Computed values

compound & space group & system & theory & remark & result & experiment \\
\hline
Nb$_{6}$Mo$_{2}$Ga & P$\bar{3}$m1, #164 & - & r2SCAN & - & bulk modulus B$_{0}$ 194 GPa & - \\
LiTaO3 & Pnma & - & r2SCAN & - & average volume per atom 10 Å^3/atom & LiTaO3 (R3c): volume 10.56 Å³/atom (diffraction) \\
La$_{2}$Zn$_{2}$AsSbO$_{2}$ & P4mm, #99 & ε$_{biax}$ = +1.6% in the (001) plane & PBEsol & - & calculated E$_{g}$ 0.0 eV & - \\
Y$_{2}$Cu$_{4}$GeSi$_{3}$ & P$\bar{4}$m2, #115 & - & r2SCAN & - & average Bader charge of Y 1.73 e; average Bader charge of Cu -0.48 e; average Bader charge of Ge -0.32 e; average Bader charge of Si -0.41 e & - \\
Al$_{5}$N$_{4}$As & Cm, #8 & neutral Al vacancy (next to 3 N), 30-atom host supercell & HSE06 & - & mean density of states in a window of roughly ±0.4 eV centred on E$_{F}$ 0.142 states/eV per atom & - \\
BaTe$_{2}$F$_{10}$ & C2/c, #15 & electrons & r²SCAN with spin–orbit coupling & - & absolute Seebeck coefficient S(T = 900 K) at doping level N = 1e+18 cm⁻³ -725 μV/K; absolute Seebeck coefficient S(T = 900 K) at doping level N = 1e+19 cm⁻³ -527 μV/K; absolute Seebeck coefficient S(T = 900 K) at doping level N = 1e+20 cm⁻³ -329 μV/K; absolute Seebeck coefficient S(T = 900 K) at doping level N = 1e+21 cm⁻³ -137 μV/K & - \\
PrTe2Se & Cmcm & - & r²SCAN+rVV10 & 4f levels left out & energy cost of exfoliation per unit area (ΔE$_{exf}$) 23.8 meV Å⁻²; energy cost per atom of exfoliating a layer 55 meV per atom; monolayer DOS at E$_{F}$ 0.16 per eV per atom; monolayer WF 4.89 eV; overall nucleus-to-nucleus thickness of the 2D sheet 9.03 angstrom & - \\
V$_{2}$Si$_{2}$O$_{7}$ & Fd$\bar{3}$m, #227 & - & r²SCAN+U & - & occupation n_3d per V atom 3.1; centroid of the occupied V 3d PDOS (E$_{VBM}$ = 0) -2.14 eV; occupation n_3p per Si atom 0.9; centroid of the occupied Si 3p PDOS (E$_{VBM}$ = 0) -6.70 eV; occupation n_2p per O atom 5.1; centroid of the occupied O 2p PDOS (E$_{VBM}$ = 0) -4.48 eV & - \\
Sc$_{6}$UO$_{12}$ & R$\bar{3}$, #148 & - & r²SCAN shifted to the HSE06 gap & - & refractive index at 589 nm (E ⊥ c) 2.12; RI at 589 nm (along c) 2.06 & - \\
Tl$_{2}$BiSbSe$_{4}$ & Imma, #74 & - & r²SCAN+rVV10 & - & solar absorptance of an opaque sample 47 %; fraction of daylight transmitted by a 10-nm-thick film 11 %; spectral width of the indefinite-permittivity range 0.00 eV; average interband dielectric loss factor ε″ over the 800–2500 nm band 7.5 & - \\
CrAl$_{4}$ & I4/m, #87 & - & r2SCAN & - & ε$_{1}$ at 633 nm -4.6; imaginary dielectric function ε$_{2}$(633 nm) 35 & - \\
TiW3CN3 & Pmm2 & - & PBEsol & - & elastic-constant Debye temperature T$_{D}$ 664.7 K & - \\